Tl(OH)₂F (space group C2) | r2SCAN+rVV10 | theoretical Eg^dir: 1.48 eV
KInSe2 (space group R-3m), on the lattice of AgInSe2 | PBEsol | bulk modulus B0: 98 GPa
MgBr2 (space group P-3m1) | r2SCAN+rVV10 shifted to the HSE06 gap | optical absorption edge at 1 μm⁻¹ (direct transitions only): 5.70 eV | theoretical E_onset − Eg: 0.12 eV | optical absorption edge at 10 μm⁻¹ (direct transitions only): 6.53 eV | direct contribution to the absorption coefficient at 589 nm: 0.00 per μm | photovoltaic efficiency limit of a 0.5 μm film from direct optical transitions: 0.0 %
KZnAs (space group P6₃/mmc), absolute temperature 300 K | r2SCAN+rVV10 | frequency ω at which the normalized cumulative κL of 100 nm grains reaches 50%: 76 cm-1 | frequency ω at which the normalized cumulative κL of 100 nm grains reaches 90%: 159 cm-1
molybdenum(VI) oxide (MoO₃) (space group C2) | r2SCAN | volume per atom: 15.1 A^3/atom [lab value: MoO3 (Pnma): volume = 12.68 Å³/atom (293 K, diffraction)]
Ca₂OTe (space group I4̄2d), at the lattice parameters of Cd₂OTe | HSE06 | wavenumber of the lowest-lying optical phonon at the Brillouin zone centre (negative if imaginary): -48.87 cm-1
Ce₈MnS₁₇ (space group C2/m) | r2SCAN | theoretical Eg: 0.00 eV
ZnIn2Ga8 (space group P4/mmm) | r2SCAN | zinc electric field gradient (Vzz): -0.91 ×10²¹ V/m² | zinc electric field gradient (EFG) asymmetry parameter: 0.00 | Zn quadrupolar coupling magnitude: 2.68 MHz | highest-frequency Zn NQR line: 0.803 MHz | indium electric field gradient (Vzz): 0.36 ×10²¹ V/m² | indium electric field gradient (EFG) asymmetry parameter: 0.00